r2SCAN run on Ba2Sn4Sr3 (P2_1/c, monoclinic) finished: volume magnetization μ_0M = 0.028 T, spin polarization ratio at the Fermi level = -37 %
r2SCAN run on AlV2W (Ama2, orthorhombic) finished: volume magnetization μ_0M = 0.18 T, spin polarization ratio at the Fermi level = -43 %
r2SCAN run on Ca3Mg2Ni13 (R-3m) finished: volume magnetization μ_0M = 0.22 T, spin polarization ratio at the Fermi level = -40 %
r2SCAN run on Fe3Ir (P4/mmm, tetragonal) finished: volume magnetization μ_0M = 2.20 T, spin polarization ratio at the Fermi level = -23 %
r2SCAN run on CoFeSe4 (P21/c) finished: volume magnetization μ_0M = 0.12 T, spin polarization ratio at the Fermi level = 96 %
r2SCAN+rVV10 run on As3Ba3Mn (Cmce, orthorhombic) finished: volume magnetization μ_0M = 0.21 T, spin polarization ratio at the Fermi level = 100 %
r2SCAN run on CoFe2Si (Pmmm, orthorhombic) finished: volume magnetization μ_0M = 1.52 T, spin polarization ratio at the Fermi level = -17 %; vs measured: CoFe2Si (F-43m): saturation moment per atom = 1.3 μB (polycrystal, 1.8 K, SQUID magnetometry)
r2SCAN run on Ca8Mn3N8 (C2/m) finished: volume magnetization μ_0M = 0.038 T, spin polarization ratio at the Fermi level = -99 %
r2SCAN run on GaNi4Rh (P-1, triclinic) finished: volume magnetization μ_0M = 0.40 T, spin polarization ratio at the Fermi level = -54 %
r2SCAN run on La6Mg2N (Fm-3m, cubic) finished: volume magnetization μ_0M = 0.066 T, spin polarization ratio at the Fermi level = -7 %
r2SCAN+rVV10 run on AgCl6EuRb2 (Fm-3m, cubic) finished: volume magnetization μ_0M = 0.23 T, spin polarization ratio at the Fermi level = 100 %
r2SCAN+U run on CrF6Na (P-1, triclinic) finished: volume magnetization μ_0M = 0.11 T
r2SCAN run on CdO6PtSr2 (P2_1/c, monoclinic) finished: volume magnetization μ_0M = 0.17 T, spin polarization ratio at the Fermi level = -100 %
r2SCAN run on Na4Ag3PbF12 (Im-3) finished: volume magnetization μ_0M = 0.13 T
r2SCAN+U run on NiIr2O6 (P42/mnm) finished: volume magnetization μ_0M = 0.23 T, spin polarization ratio at the Fermi level = 49 %
r2SCAN+U run on CaCrF6 (R-3) finished: volume magnetization μ_0M = 0.20 T